DFT results

Na₂ZnBr₄ (space group Pnma, orthorhombic), at T = 300 K / r2SCAN+rVV10 / wavenumber below which vibrational modes carry 50% of the heat current 24 cm⁻¹ / wavenumber below which vibrational modes carry 90% of the heat current 65 cm⁻¹
KMnMoO₄F (space group C2/c, monoclinic) / HSE06 hybrid DFT / theoretical minimum direct energy gap 3.55 eV / bandgap calculated with spin–orbit coupling (SOC) 3.53 eV
CsCo₂PaO₆ (space group Cmcm, orthorhombic) / r2SCAN+U / formation energy -2.2 eV/atom
CrPaSiO6 (space group P-31c) / r2SCAN+U / max. atomic-sphere spin moment m_s 2.51 Bohr magnetons / average spin splitting within 1 eV below the valence band maximum 0.018 eV / avg. spin splitting (CBM to CBM + 1 eV) 0.009 eV / energy by which the best altermagnetic configuration is favored over the best non-altermagnetic one 0.4 meV per magnetic atom
CsLa₂AgSe₄ (space group Cmcm, orthorhombic) / r2SCAN+rVV10 shifted to the HSE06 gap / theoretical absorption edge offset above E_g 0.92 eV / absorption threshold for vertical transitions at α = 10 μm⁻¹ 3.25 eV / direct absorption coefficient at 589 nm 0.00 per μm / limiting efficiency of a 0.5-micrometre-thick solar cell based on the direct absorption spectrum 9.3 %
Cs₄GeTe₆ (space group P2₁/c, monoclinic) / r2SCAN+rVV10 / hole effective mass at 7 degrees from the crystallographic a direction 3.6 m₀ / effective mass of holes in the b direction 6.5 m₀ / hole effective mass at 7° from the normal to the ab plane 7.3 m₀
SnP₂N₄ (space group Cmm2, orthorhombic), (010) surface plane, terminated by a half-occupied layer of SnN₂, with 2 P beneath / r2SCAN meta-GGA / displacement of surface tin atoms away from the middle of the slab 0.08 Å
MgPd₅ (space group Cmmm, orthorhombic), (001) biaxial strain, ε_∥ = +2.4%, ε_⊥ = 0 / EAM (force field) / lowest ω_opt(Γ) (< 0 if imaginary) 71.11 cm⁻¹
La₄GeTe₃ (space group I4/mmm, tetragonal) / r2SCAN+rVV10 / n(La 5d) per atom summed over filled states 2.1 / n(La 4f) per atom summed over filled states 0.2 / occupied La 4f band centre relative to E_F -2.04 eV / n(Ge 4s) per atom summed over filled states 1.4 / occupied Ge 4s band centre relative to E_F -7.73 eV / n(Ge 4p) per atom summed over filled states 3.1
Al₂GeO₄F₂ (space group Pnma, orthorhombic), at T = 600 K / r2SCAN meta-GGA / κ_lat (a axis) 9.6 W/m·K / lattice thermal conductivity along the b axis 9.3 W/m·K / lattice thermal conductivity along [001] 9.6 W/m·K
CrMn₂Ru (space group Fm3̄m, cubic) / MACE-MPA-0 (machine-learned potential) / formation energy 0.0 eV/atom
CaPdAuGe (space group P4/nmm, tetragonal) / r2SCAN meta-GGA / lightness (L*) 74 / color coordinate a* -2 / yellowness (b*) 3 / chroma in the CIE L*a*b* colour space 4
R-niobium(V) oxide (space group C2/m, monoclinic), N_O center, Wyckoff 4i, at 0.15 0 0.51 in direct coordinates / r2SCAN with HSE06 band edges / triple donor level (3+/2+) above E_v 1.90 eV / triple donor level (3+/2+) below E_c 1.83 eV
Nb₄Ir₅Sb₅ (space group I4̄, tetragonal), iridium-193 Mössbauer spectra / r2SCAN meta-GGA / ⟨δ⟩ relative to Ir metal 0.59 mm/s
Hg₃UBr₆ (space group Pnnm, orthorhombic) / r2SCAN+rVV10 / max. atomic-sphere spin moment m_s 1.21 Bohr magnetons / energy by which the best altermagnetic configuration is favored over the best non-altermagnetic one -1.8 meV per magnetic atom
TlAsF6 (space group R-3), electrons / HSE06 + spin-orbit coupling / max. power factor/τ (T = 300 K) 12 ×10¹⁰ W/(m K² s) / max. power factor/τ (T = 600 K) 31 ×10¹⁰ W/(m K² s) / max. power factor/τ (T = 900 K) 50 ×10¹⁰ W/(m K² s)
AuBe5-type ZrNi5 (space group F-43m), (111) surface, ending in half a plane of Ni over Ni and Zr and, on the other side, ending in half a plane of Ni over 3 Ni / r2SCAN meta-GGA / mean specific surface energy 2.40 J m⁻² / mean direction-averaged surface stress (tensile positive) 0.8 N/m
Ni₂V₄O₉ (space group Cc, monoclinic) / HSE06 hybrid DFT / net magnetization 0.1 Bohr magnetons per atom
Ag2CrO4 (space group Fd-3m) / r2SCAN meta-GGA / elastic shear modulus 15.0 GPa / Young's modulus (Y) 42.7 GPa / Poisson's ratio (μ) 0.43 / calculated density 6.06 g cm⁻³ / bulk modulus of elasticity 95.0 GPa / A^U 0.08; vs observed: Ag2CrO4 (Pnma): density = 5.52 g/cm³, bulk modulus = 52 GPa (powder, 295 K, X-ray diffraction in a diamond-anvil cell to 3.5 GPa)
distorted rutile molybdenum dioxide / revPBE+D3 / length of lattice vector a 5.539 Å / b 4.881 Å / cell length c 5.634 Å / ∠(a, c) 120.10 degrees; vs observed: a = 4.86, c = 2.79 Å (distorted rutile, rutile-type tetragonal cell of distorted structure, on the paper's own axes)
Y₃In₃TiSe₈ (space group R3̄m, rhombohedral) / r2SCAN+rVV10 / electric field gradient V_zz at Y 1.92 ×10²¹ V/m² / Y quadrupolar asymmetry parameter η_Q 0.49 / electric field gradient V_zz at In -3.26 ×10²¹ V/m² / In quadrupolar asymmetry parameter η_Q 0.15 / absolute value of the nuclear quadrupole coupling constant of indium 60.9 MHz / highest pure quadrupole resonance frequency of indium 10.1 MHz
Sr2PO3N (space group Pnma), holes / HSE06 + spin-orbit coupling / max. power factor/τ (T = 300 K) 16 ×10¹⁰ W/(m K² s) / max. power factor/τ (T = 600 K) 25 ×10¹⁰ W/(m K² s) / max. power factor/τ (T = 900 K) 31 ×10¹⁰ W/(m K² s)
hexagonal WSe₂(0001) on an orthorhombic BaI₂(001) substrate / r2SCAN+rVV10 with HSE06 band edges / valence band offset ΔE_v (positive if lower in BaI₂) 0.447 eV / conduction band offset ΔE_c (positive if lower in BaI₂) -2.03 eV
La₂RhPt₃Ge₄ (space group P4̄m2, tetragonal) / r2SCAN meta-GGA / saturation magnetic polarisation J_s 0.035 T / spin polarisation at the Fermi level 8 %